First-principles data

Formula  Space group  Case  experiment  Functional  Result
O5S2Tb2Ti2  I4/mmm, no. 139  -  -  r²SCAN  vibrational entropy at 50 K 15 J/(mol K); vibrational entropy at 100 K 60 J/(mol K); vibrational entropy at 200 K 160 J/(mol K); vibrational entropy at 298 K 241 J/(mol K); vibrational entropy at 600 K 411 J/(mol K); vibrational entropy at 1000 K 547 J/(mol K)
AgCu3  Cmmm, no. 65  -  -  r²SCAN  E_hull 100 meV/atom; cohesive energy 3.54 eV per atom; Fermi-level density of states 0.28 per eV per atom; bare Sommerfeld coefficient 2.68 mJ/(mol K²); mass per unit volume 9.56 g/cm3
IrRu3  Pmm2, no. 25  -  -  r²SCAN  E_hull 12 meV/atom; cohesive energy 6.55 eV per atom; Fermi-level density of states 0.78 per eV per atom; bare Sommerfeld coefficient 7.32 mJ/(mol K²); mass per unit volume 15.06 g/cm3; energy of formation including the spin-orbit interaction -0.049 eV per atom
CuTi  Pmma, no. 51  -  Cu0.5Ti0.5 (alloy, amorphous): Sommerfeld coefficient 4.24 mJ/(mol K²) (melt-spun ribbon, pulse calorimetry)  PBEsol+DMFT  γ 8.214 mJ/(mol K²)
Y2(CO3)3  I213  -  -  r²SCAN  molar heat capacity at constant volume at 50 K 43 J/(mol K); molar heat capacity at constant volume at 100 K 111 J/(mol K); molar heat capacity at constant volume at 200 K 176 J/(mol K); molar heat capacity at constant volume at 298 K 214 J/(mol K); molar heat capacity at constant volume at 600 K 284 J/(mol K); molar heat capacity at constant volume at 1000 K 319 J/(mol K)
B6Ta3Ti2  Cmmm, no. 65  -  -  r²SCAN  E_hull 26 meV/atom; cohesive energy 7.34 eV per atom; Fermi-level density of states 0.18 per eV per atom; bare Sommerfeld coefficient 4.6 mJ/(mol K²); mass per unit volume 10.27 g/cm3; energy of formation including the spin-orbit interaction -0.937 eV per atom
BiGaNi2Zr2  I-42d, no. 122  -  -  r²SCAN  molar heat capacity at constant volume at 50 K 36.6 J/(mol K); molar heat capacity at constant volume at 100 K 93.0 J/(mol K); molar heat capacity at constant volume at 200 K 131.4 J/(mol K); molar heat capacity at constant volume at 298 K 141.0 J/(mol K); molar heat capacity at constant volume at 600 K 147.6 J/(mol K); molar heat capacity at constant volume at 1000 K 148.8 J/(mol K)
GeMg2SrZn  I4mm, no. 107  -  -  r²SCAN  E_hull 30 meV/atom; cohesive energy 2.52 eV per atom; Fermi-level density of states 0.30 per eV per atom; bare Sommerfeld coefficient 3.60 mJ/(mol K²); mass per unit volume 3.89 g/cm3
Ca6Mg5Zn  Cmmm, no. 65  -  -  r²SCAN  E_hull 33 meV/atom; cohesive energy 1.97 eV per atom; Fermi-level density of states 0.70 per eV per atom; bare Sommerfeld coefficient 19.8 mJ/(mol K²); mass per unit volume 1.96 g/cm3
In4S9Sb2  P-3c1, no. 165  -  -  r²SCAN  vibrational entropy at 50 K 72 J/(mol K); vibrational entropy at 100 K 195 J/(mol K); vibrational entropy at 200 K 393 J/(mol K); vibrational entropy at 298 K 528 J/(mol K); vibrational entropy at 600 K 780 J/(mol K); vibrational entropy at 1000 K 969 J/(mol K)
CSiTi2  R3m, no. 160  -  -  PBEsol+DMFT  γ 4.628 mJ/(mol K²)
Rh7W  Fm-3m, no. 225  -  -  r²SCAN  E_hull 54 meV/atom; cohesive energy 5.87 eV per atom; Fermi-level density of states 0.87 per eV per atom; bare Sommerfeld coefficient 16.48 mJ/(mol K²); mass per unit volume 13.49 g/cm3; energy of formation including the spin-orbit interaction -0.106 eV per atom
CoIrZr2  R-3m, no. 166  -  -  PBEsol+DMFT  γ 17.508 mJ/(mol K²)
Al2Ni3Zn  P4/mmm, no. 123  -  -  r²SCAN  E_hull 0.0 meV/atom; cohesive energy 4.31 eV per atom; Fermi-level density of states 0.45 per eV per atom; bare Sommerfeld coefficient 6.36 mJ/(mol K²); mass per unit volume 7.00 g/cm3
rhombohedral Al8Mn5  -  -  -  r²SCAN  E_hull 107 meV/atom; cohesive energy 3.63 eV per atom; Fermi-level density of states 0.41 per eV per atom; bare Sommerfeld coefficient 12.5 mJ/(mol K²); mass per unit volume 4.33 g/cm3
Ti3FeCo2  P4/mmm  -  -  PBEsol+DMFT  γ 27.828 mJ/(mol K²)
C54-Si2Ti  -  -  band gap 0 eV (a metal, no gap), Sommerfeld coefficient 3.36 mJ/(mol K²) (face-centred orthorhombic, single crystal, low-temperature heat capacity)  PBEsol+DMFT at 600 K with a fixed double counting, paramagnetic  paramagnetic DMFT band gap 0.0 eV; DFT+DMFT mass enhancement factor 1.11; linear specific-heat coefficient γ (DMFT, per f.u.) 2.9 mJ/(mol K²); largest equal-time local moment along one axis in DMFT 1.64 Bohr magnetons; largest PM-state long-lived site magnetic moment along one axis calculated with DMFT 0.07 Bohr magnetons
AuZn2Zr  Cmcm, no. 63  -  -  r²SCAN  E_hull 4 meV/atom; cohesive energy 3.44 eV per atom; Fermi-level density of states 0.42 per eV per atom; bare Sommerfeld coefficient 3.92 mJ/(mol K²); mass per unit volume 10.28 g/cm3; energy of formation including the spin-orbit interaction -0.436 eV per atom
O2Si  C2221, no. 20  P = 6 GPa  O2Si (amorphous, vitreous silica) at ambient pressure: heat capacity 44 J/(mol K) (293 K); O2Si (phase not stated) at ambient pressure: standard entropy 41.5 J/(mol K) (298 K)  r²SCAN  lowest optical-branch frequency at the BZ center (negative for an imaginary mode) 56.60 1/cm; heat capacity at constant pressure (300 K) 43.32 J/(mol K); entropy at 298.15 K 41.25 J/(mol K)
BiO7Sr4  P21, no. 4  -  -  r²SCAN  vibrational entropy at 50 K 29 J/(mol K); vibrational entropy at 100 K 97 J/(mol K); vibrational entropy at 200 K 224 J/(mol K); vibrational entropy at 298 K 322 J/(mol K); vibrational entropy at 600 K 514 J/(mol K); vibrational entropy at 1000 K 662 J/(mol K)
HfCu2Ga2  P4/nmm  -  -  r²SCAN  E_hull 83 meV/atom; cohesive energy 4.23 eV per atom; Fermi-level density of states 0.36 per eV per atom; bare Sommerfeld coefficient 4.25 mJ/(mol K²); mass per unit volume 9.79 g/cm3; energy of formation including the spin-orbit interaction -0.260 eV per atom
rutile GeO2  P42/mnm, no. 136  -  heat capacity 50.166 J/(mol K) (tetragonal, 298 K)  r2SCAN, quasi-harmonic to first order, at constant pressure, with the electrons' part, if any  Cp(300 K) from r2SCAN 51.3 J/(mol K)
orthorhombic SiSe2  Ibam  -  -  r2SCAN+rVV10  bulk modulus without zero-point or thermal effects 12 GPa; K(T = 0 K) 12 GPa; K(T = 300 K) 9.3 GPa; constant-pressure heat capacity at 300 K 67.5 J/(mol K); specific heat (300 K) 0.363 J g⁻¹ K⁻¹
VCo2Ni  P4/mmm  -  -  r²SCAN  E_hull 21 meV/atom; cohesive energy 4.80 eV per atom; Fermi-level density of states 0.37 per eV per atom; bare Sommerfeld coefficient 3.52 mJ/(mol K²); mass per unit volume 8.68 g/cm3
LaPdRhSn  P-6m2, no. 187  -  -  r²SCAN  E_hull 43 meV/atom; cohesive energy 5.00 eV per atom; Fermi-level density of states 0.51 per eV per atom; bare Sommerfeld coefficient 4.84 mJ/(mol K²); mass per unit volume 8.94 g/cm3; energy of formation including the spin-orbit interaction -0.819 eV per atom
Cu3MnO16P4  Pm, no. 6  -  -  r2SCAN+U  E_hull 70 meV/atom; Fermi-level density of states 0.07 per eV per atom; bare Sommerfeld coefficient 4.1 mJ/(mol K²); mass per unit volume 3.44 g/cm3
DyGeNi  Pnma, no. 62  -  -  r²SCAN  E_hull 0.0 meV/atom; Fermi-level density of states 0.55 per eV per atom; bare Sommerfeld coefficient 3.93 mJ/(mol K²); mass per unit volume 9.31 g/cm3
IrO6SnSr  P-31c, no. 163  -  -  r²SCAN  vibrational entropy at 50 K 18.0 J/(mol K); vibrational entropy at 100 K 54.9 J/(mol K); vibrational entropy at 200 K 126.9 J/(mol K); vibrational entropy at 298 K 188.1 J/(mol K); vibrational entropy at 600 K 323.1 J/(mol K); vibrational entropy at 1000 K 432.0 J/(mol K)
Ag4CaIn2Zn  R-3m, no. 166  -  -  r²SCAN  E_hull 94 meV/atom; cohesive energy 2.62 eV per atom; Fermi-level density of states 0.34 per eV per atom; bare Sommerfeld coefficient 6.32 mJ/(mol K²); mass per unit volume 7.78 g/cm3
AgAsPd2  Fm-3m, no. 225  -  -  PBEsol+DMFT  γ 3.508 mJ/(mol K²)
AuCu2PtTi2Zn2  P-4m2, no. 115  -  -  r²SCAN  E_hull 37 meV/atom; cohesive energy 4.07 eV per atom; Fermi-level density of states 0.64 per eV per atom; bare Sommerfeld coefficient 12.00 mJ/(mol K²); mass per unit volume 10.73 g/cm3; energy of formation including the spin-orbit interaction -0.423 eV per atom
O2Zr  Pnma, no. 62  -  O2Zr (phase not stated): heat capacity 56.1 J/(mol K) (300 K, tabulated as constant-volume specific heat)  r²SCAN  molar heat capacity at constant volume at 50 K 5.4 J/(mol K); molar heat capacity at constant volume at 100 K 19.2 J/(mol K); molar heat capacity at constant volume at 200 K 42.6 J/(mol K); molar heat capacity at constant volume at 298 K 55.8 J/(mol K); molar heat capacity at constant volume at 600 K 69.0 J/(mol K); molar heat capacity at constant volume at 1000 K 72.6 J/(mol K)